Calculated properties

r²SCAN predicts that cubic Pa3P4 (I-43d, cubic) has a volume of 20.4 Å³/atom. As measured, it has a volume of 20.00 Å³/atom (diffraction). GGA-PBEsol gives monoclinic Pb2ZnSe3 (Cc, monoclinic) a volume of 27.9 Å³/atom. r²SCAN+rVV10 predicts that orthorhombic EuCuCmTe3 (Cmcm, orthorhombic) has a volume of 29.3 Å³/atom. r²SCAN predicts that SrV3O8 (Cm) has a volume of 12.2 Å³/atom. r²SCAN+U predicts that BaMnMo2O8 (R-3) has a volume of 14.8 Å³/atom. PET-OMat-S (machine-learned potential) predicts that orthorhombic ordered Cd0.5Hg0.5Se (Pmn21, orthorhombic) has a volume of 30.4 Å³/atom. MACE-MPA-0 (machine-learned potential) predicts that monoclinic Ag2PdAu9 (C2/m, monoclinic) has a volume of 17.8 Å³/atom. r²SCAN+D4 gives orthorhombic ordered MoTe0.5Se1.5 (Cmce, orthorhombic) a volume of 22.5 Å³/atom. r²SCAN predicts that Zr4AgZn3 (P4/mmm) has a volume of 18.9 Å³/atom. GGA-PBEsol predicts that tetragonal Ga2Se2Te (I41md, tetragonal) (-3% (110) biaxial strain) has a volume of 27.3 Å³/atom. Measurements on unstrained Ga2Se2Te (I41md) find a volume of 28.26 Å³/atom (diffraction). r²SCAN gives Cr3AsN (I4/mcm) a volume of 11.9 Å³/atom. In the lab, it shows a volume of 11.59 Å³/atom (diffraction). r²SCAN+SOC predicts that YRu2GeSi (I4mm) (+1% biaxial strain in the (001) plane) has a volume of 17.3 Å³/atom.